First-principles data

HSE06 + SOC gives a ZnCdSe (Zn fraction 0.4375)/Cd0.0625Mg0.9375S0.6875Se0.3125 heterostructure on Zn0.375Cd0.625Se(001) an electron barrier from the first layer into the second of 1.01 eV, a hole barrier from the first layer into the second of 0.959 eV, a calculated first layer's gap of 1.67 eV and a calculated second layer's gap of 3.64 eV.

DFT-HSE06 gives Hf1 O3 Sn1 [R-3c, No. 167] a hole mass (harmonic mean over directions) of 0.552 m_e.

HISS gives a S2 Zr1(001) slab [Fd-3m, No. 227] (5.1 Å thick film) a surface ionization energy of 6.93 eV. Measurements on S2 Zr1 (P-3m1) find a surface ionisation energy of 6.9 eV (single crystal, (001) face, photoemission threshold).

DFT-r2SCAN predicts that Cu1 In1 Sc2 [Fm-3m, No. 225] has a states at the Fermi level per eV per atom of its element (Sc 3d) of 0.93, a states at the Fermi level per eV per atom of its element (Cu 3d) of 0.11, a states at the Fermi level per eV per atom of its element (In 5s) of 0.006 and a states at the Fermi level per eV per atom of its element (In 5p) of 0.11.